Computed values

Np2PuO6 (Immm) | r²SCAN+U | ΔE_f -3.65 eV/atom
ScMg₆Ag (P6̄m2, #187) | r2SCAN | ΔE_f 0.00 eV/atom
simple cubic Bi (Pm-3m) | r²SCAN+rVV10 | ΔE_f 0.05 eV/atom
HfCuGe (I4/mmm, #139) | r2SCAN | ΔE_f -0.55 eV/atom
Cs2PuI4Br2 (C2/m) | r²SCAN+U | ΔE_f -1.61 eV/atom
YLu₂F₃Br₆ (C2/m, #12) | LDA (remark: doubtful: it includes the strain energy of another functional's geometry) | ΔE_f -2.85 eV/atom
NiPtSb₄ (P2/m, #10) | r2SCAN | ΔE_f -0.35 eV/atom
MgAu₈Sn₂ (Immm, #71) | r2SCAN | ΔE_f -0.16 eV/atom
CaYCo₂Ge₂ (P3̄m1, #164) | r2SCAN (remark: doubtful: it relaxed to a cell whose proportions differ from the given one's by over 8%) | ΔE_f -0.39 eV/atom
AgCuNiSn (Pmmm, #47) | r2SCAN | ΔE_f 0.08 eV/atom
tellurium(IV) oxide (P4̄2₁m, #113) | HSE06+D3 | ΔE_f -0.97 eV/atom [expt.: TeO2 (P43212): formation enthalpy -322.7 kJ/mol (298.15 K)]
Cs₃SrMg₂Cl₉ (P3̄m1, #164) | r²SCAN+rVV10 | ΔE_f -2.46 eV/atom